1. trigonal Zr₃Ti₃Mo₄Te₃Se₄S₁₃ (No. 143): r2SCAN meta-GGA calculated band gap 0.00 eV
2. orthorhombic Ta₃V₅N₁₀ (No. 63): HSE06 hybrid DFT calculated band gap 0.00 eV
3. trigonal Nb₃SeI₄Cl₃ (No. 156): HSE06 hybrid DFT calculated band gap 1.59 eV
4. gamma-gallium selenide: HSE06 hybrid DFT calculated band gap 1.60 eV [measured: band gap = 2.0 eV]
5. Fe7Co (P4/mmm): r2SCAN meta-GGA calculated band gap 0.00 eV
6. tetragonal Sc₄AsSe₃ (No. 139): r2SCAN meta-GGA calculated band gap 0.00 eV
7. FeCd2Ag (P4/mmm), +1% biaxial strain in the (001) plane: HSE12s calculated band gap 0.00 eV
8. Cs3Mo2I9 (P63/mmc): HSE06 hybrid DFT calculated band gap 2.74 eV
9. tetragonal Ac₂FeCrO₆ (No. 123): HSE06 hybrid DFT calculated band gap 3.36 eV
10. TaTiV5Pd (Immm): GGA-PBEsol calculated band gap 0.00 eV
11. tetragonal LaCoSb₂ (No. 129): r2SCAN meta-GGA calculated band gap 0.00 eV
12. orthorhombic Mn₂GeO₆ (No. 51): HSE06 hybrid DFT calculated band gap 1.84 eV
13. monoclinic RbSrTiCl₆ (No. 9): HSE06 hybrid DFT calculated band gap 2.72 eV
14. cubic HfRuRhIn (No. 216): r2SCAN meta-GGA calculated band gap 0.00 eV
15. rhombohedral Tl₃Sm₃HfS₈ (No. 166): HSE06 hybrid DFT (remark: 4f levels left out) calculated band gap 1.67 eV
16. orthorhombic BaMgSe₂ (No. 63): GW (G₀W₀@r2SCAN) calculated band gap 3.63 eV
17. Ra2OsH6 (Fm-3m): r2SCAN meta-GGA calculated band gap 2.11 eV
18. monoclinic AlTeBr (No. 14): HSE06 hybrid DFT calculated band gap 3.62 eV
19. MnNi2CuN (P4/mmm): r2SCAN+rVV10 (remark: not the ground state) calculated band gap 0.00 eV
20. monoclinic GaAl₃Te₆ (No. 4): G0W0 with spin-orbit coupling calculated band gap 2.30 eV
21. cubic Li₂CdSn (No. 216): HSE06 hybrid DFT calculated band gap 0.00 eV
22. LiSGaF (LiSrGaF6) (P-31c): HSE06 hybrid DFT calculated band gap 8.95 eV
23. orthorhombic Mg₂ZrS₄ (No. 63): HSE06 hybrid DFT calculated band gap 1.08 eV
24. tetragonal TaTi₃ (No. 139): TPSS calculated band gap 0.00 eV [measured: TaTi3 (phase not stated): band gap = 0 eV (a metal, no gap)]
25. cubic Li₆O(AsO₄)Br (No. 216): HSE06 hybrid DFT calculated band gap 5.64 eV
26. tetragonal Sr₃CaRu₄P₄ (No. 107): PBEsol+DMFT calculated band gap 0.00 eV
27. tetragonal Hf₂ZnAl (No. 123): DFT-LDA calculated band gap 0.00 eV
28. rhombohedral CdI₂ (cadmium iodide) (No. 166), two-dimensional crystal, 3L: HSE06+D3 calculated band gap 3.38 eV [measured: bulk CdI2 (phase not stated): band gap = 3.48 eV]
29. orthorhombic Ba₃MnN₄ (No. 61): HSE06 hybrid DFT calculated band gap 1.06 eV
30. In₀.₇₅Sc₀.₂₅TaO₄ (No. 13), statistically disordered mixed crystal: HSE06 hybrid DFT calculated band gap 5.38 eV
31. cubic Y₂Ni₂O₇ (No. 227): r2SCAN meta-GGA calculated band gap 0.81 eV
32. pyrite-type SiN₂, +1.5% [110] uniaxial strain: mTASK calculated band gap 6.45 eV